compound	space group	case	theory	remark	result	experiment
Al1 Mg1 Ni2	P4/mmm	-	r2SCAN	-	shear modulus 54.0 GPa; Young's modulus 141 GPa; Poisson ratio 0.31; density 5.50 g/cm³; hydrostatic bulk modulus 124 GPa; universal anisotropy index 3.8	-
molybdenum diphosphide (MoP2)	Cmc21	-	r2SCAN	-	density of states within about 0.4 eV of the Fermi level 0.166 states/eV per atom	-
Ga2 Mg3	R-3c	-	r2SCAN	-	field gradient Vzz (Mg) 1.24 ×10²¹ V/m²; field gradient's asymmetry (Mg) 0.16; quadrupole coupling size (Mg) 5.97 MHz; highest NQR line (Mg) 1.78 MHz; field gradient Vzz (Ga) 5.37 ×10²¹ V/m²; field gradient's asymmetry (Ga) 0.00	-
Al2 Cl8 Cs1 In1	R-3	-	r2SCAN + SOC	-	r2SCAN gap with the coupling 4.48 eV	-
α′-gallium sesquisulfide	Cc	-1.5% [010] uniaxial strain, lateral dimensions fixed	PBEsol	-	lowest optical phonon at the zone centre (negative if imaginary) 67.05 cm⁻¹	-
RbTeO3	Fm-3m	-	r2SCAN	-	volume 14.1 Å³/atom	-
3R-NbSe2	R3m	-	GFN1-xTB (tight binding)	doubtful: it relaxed to a cell whose proportions differ from the given one's by over 8%	volume 17.6 Å³/atom	volume 21.62 Å³/atom (diffraction)
sodium thioarsenite (Na3AsS3)	P213	Na_i, in the growth regime where the defect forms most readily	r2SCAN with HSE06 band edges	further charges may be stable	formation energy with Fermi level at valence band top (charge +1) -0.19 eV; formation energy with Fermi level at valence band top (charge 0) 1.99 eV	-
Al1 Cr2 O6 Y1	R3	ordered R3 structure with 62% unlike-atom pairs	r2SCAN	not the ground state	volume 10.3 Å³/atom	-
Rb4SrU3S12	Im-3m	-	HSE06	-	computed band gap 1.33 eV	-
(100) Cu1 Mn1 O6 Sb1 surface	P42nm	terminated by 3 O, with CuMnSb, pattern: 2 of 2 that end so beneath	r2SCAN+U	-	surface energy 1.24 J/m2	-
O12 Rb2 Si4 U1	P-1	T = 300 K	r2SCAN	-	lattice thermal conductivity 0.77 W/(m K); isotopically pure lattice thermal conductivity 0.77 W/(m K); lattice thermal conductivity in 100 nm grains 0.76 W/(m K); lattice thermal diffusivity 0.43 mm²/s; isochoric heat capacity 1.80 MJ/(m³ K)	-